Computed values

[hybrid DFT (HSE06)] In4S5 (Pm): ΔE_f = -0.63 eV per atom
[DFT (r2SCAN)] Ti3AsSe3 (P63/m): atomic volume = 22.0 Å3/atom
[DFT (PBEsol)] Ir2NaSi2 (I4/mmm): net spin moment = 0.00 μB/atom
[PBEsol+DMFT at 600 K with a fixed double counting] Ni4MnLa (F-43m), double counting: fixed, kelvin: 600: DMFT magnetic-ion character of the band-edge states (lesser of the two edge values, 0 if there is no gap or a broad band defines it) = 0.0 %
[r2SCAN+U] IrFeSrKO6 (I-4): largest atomic magnetic moment = 3.96 Bohr magnetons, magnetisation μ_0M = 0.00 T, FM stabilisation energy against the most favourable competing order = -53 meV per magnetic atom
[r2SCAN+U] V4AlLiO6 (P2/m): atomic volume = 9.3 Å3/atom
[r2SCAN+U] MnTiF6 (R-3): Li insertion capacity = 120 mAh/g, V_avg for Li intercalation = 2.47 V
[r2SCAN with independent particles and HSE06's gap, at 589 nm] AcSeBr (P21/c): refractive-index anisotropy Δn at 589 nm (when below the direct energy gap) = 0.116, n at 589 nm (for ħω < direct E_g) = 2.21
[PET-OMAD-S (machine-learned potential)] AlNbTiC (P-6m2): ΔE_f = -0.69 eV per atom
[DFT (r2SCAN)] CuGeBO4 (I-4): smallest principal effective mass of holes = 10.54 m0, largest principal effective mass of holes = 11.01 m0, min[E_CB2(k) − E_CB1(k)] for k near the CBM = 3.92 eV
[PET-MAD, quasi-harmonic to first order (on a structure that the potential relaxed and DFT didn't)] Tl3Lu (Pm-3m): average linear thermal expansion coefficient at 300 K (machine-learning potential) = 19.9 ×10⁻⁶ K⁻¹, MLIP-predicted mode-averaged Gruneisen parameter at T = 300 K = 1.98, lattice thermal expansion coefficient (1/a)(da/dT) at 300 K with an ML potential = 19.9 ×10⁻⁶ K⁻¹, linear thermal expansion coefficient along the b axis at 300 K from a machine-learned potential = 19.9 ×10⁻⁶ K⁻¹, coefficient of linear thermal expansion parallel to c at 300 K (machine learning force field) = 19.9 ×10⁻⁶ K⁻¹
[PBE+D3(BJ)] InTe (P63/mmc), sheet, 1 layer: cleaving energy = 0.30 J m⁻²
[PW91] HfSc6MgO12 (C2), under biaxial strain of -0.5% in the (001) plane: direction-averaged hole mass m_h (harmonic mean) = 2.829 m0
[DFT (r2SCAN)] InNiLi2 (F-43m): theoretical electronic band gap = 0.00 eV
[DFT (PBEsol)] calcite LuBO3: C33 = 171.1 GPa, C44 = 69.29 GPa, VRH Poisson's ratio = 0.314, polycrystalline longitudinal sound velocity = 5.938 km/s, S-wave velocity of the polycrystalline material = 3.093 km/s, Debye temperature from elastic wave velocities = 460.0 K
[DFT (r2SCAN)] ZnCuNi3Sr (P-6m2): net spin moment = 0.00 μB/atom
[r2SCAN+U] MnBiBa3F5 (R-3m): largest atomic magnetic moment = 4.48 Bohr magnetons, magnetisation μ_0M = 0.00 T, FM stabilisation energy against the most favourable competing order = -149 meV per magnetic atom
[DFT (r2SCAN)] WC-type TaC (P-6m2): atomic volume = 11.5 Å3/atom [experiment: TaC (Fm-3m): volume 11.04 Å³/atom (diffraction)]
[DD-r2SCANH with spin-orbit coupling] La2SeI4 (C2/m): theoretical electronic band gap = 2.13 eV
[r2SCAN+rVV10] Cs2LiAlAs2 (Ibam): mass density = 4.37 g/cm³, formation energy with respect to competing phases = -55 meV atom⁻¹, E_coh = 2.98 eV per atom
[r2SCAN+rVV10] Li2TeO3 (P21/c): net spin moment = 0.00 μB/atom
[DFT (r2SCAN)] MoGe (P213): mass density = 9.12 g/cm³, formation energy with respect to competing phases = 73 meV atom⁻¹, E_coh = 4.83 eV per atom, D(E_F) = 0.67 per eV per atom
[DFT (r2SCAN)] Al3AcC3 (Pm-3n): atomic volume = 13.7 Å3/atom
[DFT (PBEsol)] GaPbSiH (P3m1): ΔE_f = 0.23 eV per atom
[r2SCAN+U] TiCr2O4 (Fd-3m): atomic volume = 11.0 Å3/atom
[r2SCAN+rVV10] Li2Rb3I5 (Imm2): atomic volume = 37.4 Å3/atom
[r2SCAN+rVV10] AuHgAgS2 (P-1): theoretical electronic band gap = 0.71 eV
[MACE-MPA-0 (machine-learned potential)] In3Ag2 (P-3m1): lowest optical phonon frequency at Γ (imaginary shown as negative) = 47.68 1/cm
[r2SCAN+rVV10] PbBr2 (P-62m): ΔE_f = -1.03 eV per atom [experiment: PbBr2 (PbCl2 type, Pnma): formation enthalpy -66.2 kcal/mol (298 K)]
[r2SCAN+rVV10] Ba6N2Po3 (R-3c): atomic volume = 35.1 Å3/atom
[DFT (PBE)] Cr3BC (Cmcm): ΔE_f = -0.24 eV per atom
[DFT (r2SCAN)] TiZrAs2 (P63mc): mass density = 6.35 g/cm³, formation energy with respect to competing phases = 9 meV atom⁻¹, E_coh = 5.22 eV per atom, D(E_F) = 0.41 per eV per atom